Computed values

According to DFT (PBEsol), LuScInN3 [I4mm, No. 107] has a bulk modulus of 188 GPa.

According to DFT (r2SCAN), Li4CoCl6F [F-43m, No. 216] has a formation energy of -1.78 eV per atom.

According to MACE-MPA-0 (machine-learned potential), TaRu2Al [P4/mmm, No. 123] (remark: without LO-TO splitting) has a highest zone-center phonon of 352 cm⁻¹.

According to DFT (r2SCAN), LiSrZr2F11 [C2/m, No. 12] has a density of 3.59 g/cm³, an energy above competing phases of 44 meV/atom and a cohesive energy of 5.59 eV/atom.

At the PBE+SOC level, AuAgIn [F-43m, No. 216] (remark: doubtful: it includes the strain energy of another functional's geometry) shows a formation energy of -0.07 eV per atom.

According to r2SCAN+rVV10, ordered ZrNI0.5Cl0.5 [Pmm2, No. 25] has a holes' distance to the next band at their edge of 0.35 eV, an electrons' least distance to the next band, among the states near their edge of 1.28 eV, a holes' least distance to the next band, among the states near their edge of 0.29 eV and a mean hole mass within the layers of 0.37 mₑ.

At the DFT (r2SCAN) level, Mg3Pt2AuH3 [Pmmm] shows a density of 10.03 g/cm³, a cohesive energy of 3.47 eV/atom and a states at Fermi level of 0.19 per eV per atom.

According to DFT (PBEsol), Al4AsP3 [P-43m] has a bulk modulus of 83 GPa.

According to an optimally tuned hybrid (PBE-based), Ba3SbI3 [Pmmm, No. 47] has a tuned share of exact exchange at short range of 29.0 % and a spread of the Wannier function that it's tuned on of 6.14 Å².

At the DFT (r2SCAN) level, Ni6Zn2CN [P4/mmm, No. 123] shows a volume of 10.4 Å³ per atom.

At the r2SCAN+rVV10 level, SrTa2N4 [P2/c] shows a hole mass in the heaviest direction of 7.70 mₑ, a holes' distance to the next band at their edge of 0.33 eV, an electrons' least distance to the next band, among the states near their edge of 0.00 eV, a holes' least distance to the next band, among the states near their edge of 0.18 eV and a limited density-of-states mass of the electrons of 1.30 mₑ.

According to r2SCAN+rVV10, In3ICl2 [Cmcm, No. 63] has a volume of 30.7 Å³ per atom.

At the DFT (r2SCAN) level, AcSi2H [P3m1, No. 156] shows a volume of 18.4 Å³ per atom.

At the r2SCAN's bands fitted to HSE06's (without spin-orbit coupling) level, Li2MgSiO4 [I-4, No. 82] (temperature: 300, bands: hse06, doping: 20) shows a band gap of the bands used, in HSE06, negative for an overlap of 6.81 eV.

According to DFT (r2SCAN), ordered Ge0.5Si0.5C [P-4m2, No. 115] has a volume of 11.1 Å³ per atom.

At the DFT (PBEsol) level, WC-type NbN [P-6m2] (remark: doubtful) shows a resistivity from phonons at 300 K (in the basal plane) of 27.41 μΩ cm, a resistivity from phonons at 300 K (along c) of 39.01 μΩ cm, an electron-phonon coupling constant λ of 0.101 and an electrons' mean free path at 300 K of 21.27 nm. As measured, NbN (Fm-3m) has an electron–phonon coupling constant of 0.906 (by McMillan's formula). As measured, NbN (phase not stated) has a resistivity of 60 μΩ cm (300 K, nitrided powder) and a resistivity of 78 μΩ cm.